DFT results

crystal; space group; theory; result; measured
Th2Os3Al9; Cmcm; r2SCAN, quasi-harmonic to first order, at constant pressure, with the electrons' part, if any; heat capacity at constant pressure at 300 K by r2SCAN 321 J/(mol K); -
Ge; -; PET-OMAD-S (machine-learned potential); "heat capacity at constant pressure at 300 K 23.24 J/(mol K); entropy at 298.15 K 32.95 J/(mol K)"; heat capacity 22.5 J/(mol K) (diamond, 300 K), standard entropy 31.09 J/(mol K) (298.15 K, evaluated compilation)
Sc2Se3; R-3; PBEsol, harmonic, at constant volume; harmonic heat capacity at 298 K by PBEsol 117.5 J/(mol K); -
half-Heusler ScPtSb; F-43m; DFT (PBEsol); "lowest optical phonon at the zone centre (negative if imaginary) 158.0 cm⁻¹; mean linear thermal expansion coefficient at 300 K 8.604 10⁻⁶/K; mean Grüneisen parameter at 300 K 1.739; heat capacity at constant pressure at 300 K 71.70 J/(mol K); entropy at 298.15 K 103.23 J/(mol K)"; -